Within DFT (PBEsol), B11 AgTi (P4/nmm) (remark: doubtful) is found to have an electronic DOS in a window of about ±0.2 eV centered on the Fermi energy of 0.495 states/eV per atom and an average electron speed at the Fermi level of 3.610 10⁵ m/s.

Within r2SCAN meta-GGA, CHfMo (R3m) is found to have an electronic DOS in a window of about ±0.2 eV centered on the Fermi energy of 0.597 states/eV per atom and an average electron speed at the Fermi level of 3.313 10⁵ m/s.

Within DFT (PBE), MoP3TaV (P-6) is found to have an electronic DOS in a window of about ±0.2 eV centered on the Fermi energy of 0.476 states/eV per atom.

Within r2SCAN meta-GGA, hcp titanium is found to have an electronic DOS in a window of about ±0.2 eV centered on the Fermi energy of 0.902 states/eV per atom, an average electron speed at the Fermi level of 3.021 10⁵ m/s, a ħω_p (directional average) of 3.907 eV, a basal-plane Drude plasma energy ħω_p of 3.844 eV, a c-axis unscreened plasma energy of 4.031 eV and a ρ0λ averaged over transport directions of 12.07 10⁻¹⁶ Ω m². Measurements on it find a plasma energy of 2.52 eV (Drude fit by eye to infrared optical constants).

Within r²SCAN+rVV10, LaY (R3m) is found to have an electronic DOS in a window of about ±0.2 eV centered on the Fermi energy of 1.440 states/eV per atom.

MoWSi4 (Cmmm) was studied in DFT (PBEsol) (remark: doubtful), where its electronic DOS in a window of about ±0.2 eV centered on the Fermi energy equals 0.084 states/eV per atom.

silver (Ag) (pressurized to 1.5 GPa) was studied in DFT (PBE) (remark: doubtful), where its electronic DOS in a window of about ±0.2 eV centered on the Fermi energy equals 0.261 states/eV per atom.

Within DFT (PBE), bcc tantalum is found to have an electronic DOS in a window of about ±0.2 eV centered on the Fermi energy of 1.353 states/eV per atom and an average electron speed at the Fermi level of 5.849 10⁵ m/s.

D019 Ir3Mo was studied in DFT (PBE), where its electronic DOS in a window of about ±0.2 eV centered on the Fermi energy equals 0.587 states/eV per atom.

Within revPBE, Ag2Au (R-3m) is found to have an electronic DOS in a window of about ±0.2 eV centered on the Fermi energy of 0.275 states/eV per atom and an average electron speed at the Fermi level of 13.13 10⁵ m/s.

Within DFT (PBEsol), C3Nb2Zr (P-3m1) is found to have an electronic DOS in a window of about ±0.2 eV centered on the Fermi energy of 0.307 states/eV per atom, a ħω_p (directional average) of 5.614 eV, a basal-plane Drude plasma energy ħω_p of 5.684 eV, a c-axis unscreened plasma energy of 5.471 eV, a ρ0λ averaged over transport directions of 10.67 10⁻¹⁶ Ω m² and a resistivity–mean free path product in the basal plane of 10.40 10⁻¹⁶ Ω m².

Within r2SCAN meta-GGA, WC-type niobium nitride (P-6m2) is found to have an electronic DOS in a window of about ±0.2 eV centered on the Fermi energy of 0.085 states/eV per atom.

Within r²SCAN+rVV10, a two-dimensional structure of BrClPt (2L, θ = 180°, Br atop Pt) is found to have an electronic DOS in a window of about ±0.2 eV centered on the Fermi energy of 2.012 states/eV per atom.

GeSiW (I4mm) was studied in DFT (PBE), where its electronic DOS in a window of about ±0.2 eV centered on the Fermi energy equals 0.176 states/eV per atom, its average electron speed at the Fermi level equals 4.771 10⁵ m/s, its ħω_p (directional average) equals 2.743 eV, its basal-plane Drude plasma energy ħω_p equals 2.549 eV, its c-axis unscreened plasma energy equals 3.096 eV and its ρ0λ averaged over transport directions equals 43.59 10⁻¹⁶ Ω m².

Lu8Te (P-62m) (under uniaxial strain of -2% in the [11-20] direction) was studied in DFT (PBE), where its electronic DOS in a window of about ±0.2 eV centered on the Fermi energy equals 1.007 states/eV per atom, its E_strain equals 3.028 meV/atom and its uniaxial stress (+ tensile, − compressive) equals -1.725 GPa.

Within DFT-LDA, AuCuAl2 (P2/m) is found to have an electronic DOS in a window of about ±0.2 eV centered on the Fermi energy of 0.303 states/eV per atom and an average electron speed at the Fermi level of 9.053 10⁵ m/s.

Within DFT (PBEsol), hcp Hf (P63/mmc) (+3% shear strain between [0001] and [11-20]) is found to have an electronic DOS in a window of about ±0.2 eV centered on the Fermi energy of 0.808 states/eV per atom, a ħω_p (directional average) of 4.214 eV, a ρ0λ averaged over transport directions of 13.46 10⁻¹⁶ Ω m², an E_strain of 2.898 meV/atom and a shear stress τ of 1.458 GPa.

Within DFT (PBEsol), platinum (Pt) (-2.4% [110] uniaxial strain, lateral dimensions fixed) is found to have an electronic DOS in a window of about ±0.2 eV centered on the Fermi energy of 1.701 states/eV per atom, an average electron speed at the Fermi level of 4.525 10⁵ m/s, a ħω_p (directional average) of 9.137 eV, a ρ0λ averaged over transport directions of 3.427 10⁻¹⁶ Ω m², an E_strain of 11.17 meV/atom and a uniaxial stress (+ tensile, − compressive) of -10.83 GPa. When unstrained Pt (Fm-3m) is measured, the plasma energy is 5.15 eV (Drude fit by eye to infrared optical constants).

B1 scandium arsenide (ε_biax = +2.4% in the (001) plane, all other strains zero) was studied in r2SCAN meta-GGA, where its electronic DOS in a window of about ±0.2 eV centered on the Fermi energy equals 0.105 states/eV per atom, its ħω_p (directional average) equals 2.317 eV, its basal-plane Drude plasma energy ħω_p equals 2.268 eV, its c-axis unscreened plasma energy equals 2.412 eV, its ρ0λ averaged over transport directions equals 61.35 10⁻¹⁶ Ω m² and its resistivity–mean free path product in the basal plane equals 63.61 10⁻¹⁶ Ω m².

Al2Pb (Fm-3m) was studied in r2SCAN meta-GGA (remark: doubtful), where its electronic DOS in a window of about ±0.2 eV centered on the Fermi energy equals 0.237 states/eV per atom.

Within PBE+D2, AlC2Cr4Sn (P-6m2) (ε_biax = +2.4% in the (0001) plane, all other strains zero) is found to have an electronic DOS in a window of about ±0.2 eV centered on the Fermi energy of 0.871 states/eV per atom, a near-EF spin polarization of 14.63 % and a largest single-site spin moment (m_max) of 0.707 μ_B.

WC-type zirconium monosulfide was studied in r2SCAN meta-GGA, where its electronic DOS in a window of about ±0.2 eV centered on the Fermi energy equals 0.082 states/eV per atom.

SnAs (I4mm) (on the lattice of SnP) was studied in DFT (PBEsol), where its electronic DOS in a window of about ±0.2 eV centered on the Fermi energy equals 0.240 states/eV per atom, its average electron speed at the Fermi level equals 14.47 10⁵ m/s, its ħω_p (directional average) equals 7.858 eV, its basal-plane Drude plasma energy ħω_p equals 9.192 eV, its c-axis unscreened plasma energy equals 4.031 eV and its ρ0λ averaged over transport directions equals 11.96 10⁻¹⁶ Ω m².

copper (Cu) (under biaxial strain of -1.6% in the (001) plane) was studied in r2SCAN meta-GGA, where its electronic DOS in a window of about ±0.2 eV centered on the Fermi energy equals 0.284 states/eV per atom, its average electron speed at the Fermi level equals 11.44 10⁵ m/s, its ħω_p (directional average) equals 9.311 eV, its basal-plane Drude plasma energy ħω_p equals 9.297 eV, its c-axis unscreened plasma energy equals 9.338 eV and its ρ0λ averaged over transport directions equals 6.513 10⁻¹⁶ Ω m². In the lab, unstrained Cu (Fm-3m) shows a plasma energy of 8.9 eV, a plasma energy of 9.3 eV (bulk, Drude parameter) and a plasma energy of 9.3 eV (bulk).

A sheet of GeSb2S4 (two layers, turned 180°, S over Sb) was studied in MS2, where its electronic DOS in a window of about ±0.2 eV centered on the Fermi energy equals 0.063 states/eV per atom.

Within DFT (PBE), CaGe2Sn2 (P-3m1) is found to have an electronic DOS in a window of about ±0.2 eV centered on the Fermi energy of 0.278 states/eV per atom.

TiTaCu2 (P-6m2) was studied in r2SCAN meta-GGA, where its electronic DOS in a window of about ±0.2 eV centered on the Fermi energy equals 0.959 states/eV per atom, its average electron speed at the Fermi level equals 2.809 10⁵ m/s, its ħω_p (directional average) equals 4.523 eV, its basal-plane Drude plasma energy ħω_p equals 4.361 eV, its c-axis unscreened plasma energy equals 4.830 eV and its ρ0λ averaged over transport directions equals 9.258 10⁻¹⁶ Ω m².

Au2PdSn (P-6m2) was studied in r2SCAN meta-GGA, where its electronic DOS in a window of about ±0.2 eV centered on the Fermi energy equals 0.435 states/eV per atom and its average electron speed at the Fermi level equals 7.730 10⁵ m/s.

C2SiW (P-4m2) was studied in r2SCAN meta-GGA, where its electronic DOS in a window of about ±0.2 eV centered on the Fermi energy equals 0.671 states/eV per atom, its average electron speed at the Fermi level equals 4.032 10⁵ m/s, its ħω_p (directional average) equals 5.730 eV, its basal-plane Drude plasma energy ħω_p equals 5.931 eV, its c-axis unscreened plasma energy equals 5.305 eV and its ρ0λ averaged over transport directions equals 7.578 10⁻¹⁶ Ω m².

Mo2Nb (P-3m1) was studied in DFT-LDA, where its electronic DOS in a window of about ±0.2 eV centered on the Fermi energy equals 0.533 states/eV per atom, its average electron speed at the Fermi level equals 7.717 10⁵ m/s, its ħω_p (directional average) equals 8.375 eV, its basal-plane Drude plasma energy ħω_p equals 8.332 eV, its c-axis unscreened plasma energy equals 8.460 eV and its ρ0λ averaged over transport directions equals 6.562 10⁻¹⁶ Ω m².

osmium dioxide (OsO2) (P42/mnm) (pressurized to 10 GPa) was studied in DFT (PBEsol), where its electronic DOS in a window of about ±0.2 eV centered on the Fermi energy equals 0.440 states/eV per atom, its ħω_p (directional average) equals 3.568 eV, its basal-plane Drude plasma energy ħω_p equals 3.618 eV, its c-axis unscreened plasma energy equals 3.464 eV, its ρ0λ averaged over transport directions equals 14.93 10⁻¹⁶ Ω m² and its resistivity–mean free path product in the basal plane equals 14.51 10⁻¹⁶ Ω m².

AlCu2Ti (Fm-3m) was studied in WC, where its electronic DOS in a window of about ±0.2 eV centered on the Fermi energy equals 0.419 states/eV per atom and its average electron speed at the Fermi level equals 5.035 10⁵ m/s.